r2SCAN run on Ti3GeC (space group Pnma) finished: 3d orbital population per Ti atom (occupied states) = 2.9, centre of gravity of the occupied Ti 3d states with respect to the Fermi energy = -2.00 eV, 4s orbital population per Ge atom (occupied states) = 1.4, centre of gravity of the occupied Ge 4s states with respect to the Fermi energy = -9.13 eV, 4p orbital population per Ge atom (occupied states) = 3.2, centre of gravity of the occupied Ge 4p states with respect to the Fermi energy = -3.04 eV
r2SCAN run on Ag8Ge (space group I4/mmm) finished: plasma frequency = 5.89 eV, root-mean-square Fermi velocity = 9.49 ×10⁵ m/s, ρ0λ product = 14.0 ×10⁻¹⁶ Ω m², minimum plasma energy ħω_p = 5.69 eV, largest principal value of ωp = 6.29 eV, figure of merit ρλ along the optimal transport axis = 12.1 ×10⁻¹⁶ Ω m²
r2SCAN run on ThCo2Si2 (space group I4/mmm) finished: bulk modulus B0 = 157 GPa
r2SCAN run on Hf2Pt3Cu (space group P4mm) finished: unscreened intraband plasma energy = 4.66 eV, minimum unscreened plasma energy over polarizations = 3.88 eV, lowest plasmon energy = 12.07 eV, solar absorptivity of the opaque material = 53 %, T_vis of a 10 nm film = 36 %, width of the photon-energy range with hyperbolic dispersion = 0.00 eV
r2SCAN+U run on PuHfO3 (space group Pnma) finished: maximum spin moment within an atomic sphere = 5.05 μB, relative energy of the lowest-lying non-altermagnetic spin structure (lowest altermagnet taken as zero) = -19 meV per magnetic atom
r2SCAN run on WNi10Cu6Al (space group Pmm2) finished: E_form = -0.1 eV/atom
r2SCAN run on Sr6In3Al (space group P21/m) finished: 5s orbital population per In atom (occupied states) = 1.6, centre of gravity of the occupied In 5s states with respect to the Fermi energy = -5.13 eV, 5p orbital population per In atom (occupied states) = 3.0, centre of gravity of the occupied In 5p states with respect to the Fermi energy = -1.17 eV, 3p orbital population per Al atom (occupied states) = 3.2, centre of gravity of the occupied Al 3p states with respect to the Fermi energy = -0.93 eV
r2SCAN run on RbLa(CO3)2 (space group C2/c) finished: 4p orbital population per Rb atom (occupied states) = 6.0, occupied Rb 4p band center relative to the valence band maximum = -8.72 eV, 5d orbital population per La atom (occupied states) = 1.1, occupied La 5d band center relative to the valence band maximum = -3.83 eV, 4f orbital population per La atom (occupied states) = 0.2, occupied La 4f band center relative to the valence band maximum = -2.26 eV
r2SCAN run on CaZnO2 (space group P3121) finished: mean atoms-in-molecules (AIM) charge on Ca = 1.57 e, mean atoms-in-molecules (AIM) charge on Zn = 1.21 e, mean atoms-in-molecules (AIM) charge on O = -1.39 e
r2SCAN+rVV10 run on C12H8Cl6O2 (space group P-1) finished: shortest C–H distance = 1.08 Å, shortest C–O distance = 1.21 Å, dNN(C–C) = 1.34 Å, shortest C–Cl distance = 1.69 Å
LDA run on In (space group I4/mmm), +2% uniaxial strain along [001] finished: near-Fermi-level density of states (DOS, window half-width ≈ 0.2 eV) = 0.430 states/eV per atom, mean Fermi speed = 15.12 10⁵ m/s, direction-averaged Drude plasma frequency = 10.17 eV, bare in-plane plasma frequency ωp,ab = 10.15 eV, ωp ∥ c = 10.23 eV, ρ0λ averaged over transport directions = 7.603 10⁻¹⁶ Ω m² [experiment: unstrained In (I4/mmm): plasma energy = 10.9 eV (unrestricted Drude plus two-Lorentz fit)]
r2SCAN+rVV10 run on LiIn2SnBr5 (space group Cmc21) finished: mean atoms-in-molecules (AIM) charge on Li = 0.89 e, mean atoms-in-molecules (AIM) charge on In = 0.74 e, mean atoms-in-molecules (AIM) charge on Sn = 1.17 e, mean atoms-in-molecules (AIM) charge on Br = -0.71 e
r2SCAN+rVV10 run on C8H16BrCoN4O5 (space group P21/m) finished: E_form = -0.3 eV/atom
r2SCAN run on Ta4Pt5Pd (space group P4/mmm), at the lattice parameters of V4Pt5Pd finished: avg. NN distance rNN = 2.696 Å, average nearest-neighbor distance at the 12-coordinate Ta site = 2.723 Å
r2SCAN run on Nb3MoRu2 (space group P4/mmm), -1% biaxial strain in the (001) plane finished: unit cell dimension a = 3.156 Å, length of lattice vector c = 9.586 Å, D_calc = 10.03 g cm⁻³, avg. NN distance rNN = 2.723 Å, minimum distance from Mo to its nearest neighbors = 2.725 Å, longest Mo bond length in the first coordination shell = 2.725 Å
HSE06 run on CaCoNi3O8 (space group R-3m) finished: atomic volume = 11 Å³ per atom
r2SCAN+U run on CeVF6 (space group C2/m) finished: Ce magnetic moment = 0.94 μB, V magnetic moment = 1.54 μB
HSE06 run on β-SbO2 (space group C2/c), S on O's site, site 8f at 0.19 0.45 0.68 (remark: further charges may be stable) finished: ε(4+/3+) − Ev = 0.19 eV, Ec − ε(4+/3+) = 3.33 eV, ε(3+/+) − Ev = 0.33 eV, Ec − ε(3+/+) = 3.18 eV, ε(+/0) − Ev = 0.82 eV, Ec − ε(+/0) = 2.69 eV
r2SCAN run on AlTi4N5 (space group I4/mmm) finished: spectral bandwidth of optical hyperbolicity = 0.10 eV, metric chroma (C*) = 52, color coordinate L* = 83, CIE a* = -2, CIELAB b* = 52, lowest plasma energy ħω_p over all polarisations = 3.42 eV
r2SCAN+SOC run on NiIr2 (space group P-3m1) finished: local orbital moment on Ni for spin quantisation along the c axis = 0.055 μB
r2SCAN with HSE06 band edges run on Zn2Si2AsP3 (space group C2), As vacancy defect (VAs), in the growth regime where the defect forms most readily finished: formation energy E_f of the defect with charge +1 for a Fermi level at the top of the valence band = 1.81 eV, formation energy E_f of the defect with charge 0 for a Fermi level at the top of the valence band = 2.52 eV, formation energy E_f of the defect with charge -1 for a Fermi level at the top of the valence band = 3.79 eV
r2SCAN run on VSiO3(001) (space group C2/c), thickness t = 5.0 Å (remark: not the ground state) finished: E_surf = 1.4 J/m^2
r2SCAN+U+rVV10 shifted to the HSE06 gap run on KAlVBr6 (space group P-31c) finished: refractive index n (λ → ∞) = 1.83, high-frequency dielectric constant = 3.33, refractive index at 589 nm = 1.87, static electronic birefringence = 0.041, birefringence at a wavelength of 589 nm = 0.050, V-number = 29
r2SCAN run on molybdenum diphosphide (space group Cmc21) finished: modulus of elasticity in shear = 135 GPa, E = 325 GPa
r2SCAN run on a-Zr18.18Al18.18O63.64, Sc-on-Al substitution (ScAl), mean across sites (remark: the same calculation in HSE06 failed its lab check; a learned potential made the glass) finished: ε(+/0) − Ev = 0.12 eV, ε(0/-) − Ev = 3.84 eV
r2SCAN+rVV10 run on CeEuTe6 (space group Amm2) finished: electronic density of states N(EF) with SO coupling = 0.85 per eV per atom
r2SCAN+rVV10 run on Ba2Pd2As (space group C2/m) finished: DOS at EF = 0.44 per eV per atom
r2SCAN run on Bi3AsSe3 (space group P21/m) finished: atomic volume = 31 Å³ per atom
r2SCAN run on YMgPt4 (space group F-43m) finished: 4d-projected local density of states at the Fermi level per eV per yttrium atom = 0.23, 5d-projected local density of states at the Fermi level per eV per platinum atom = 0.33
r2SCAN run on SrPd4Ag2 (space group I4/mmm) finished: mean atoms-in-molecules (AIM) charge on Sr = 1.39 e, mean atoms-in-molecules (AIM) charge on Pd = -0.35 e, mean atoms-in-molecules (AIM) charge on Ag = 0.00 e
r2SCAN run on ScTi5 (space group P-62m) finished: mean atoms-in-molecules (AIM) charge on Sc = 1.14 e
r2SCANh run on CaCu5-type LaNi5 (space group P6/mmm) finished: spin moment of nickel = 0.66 μB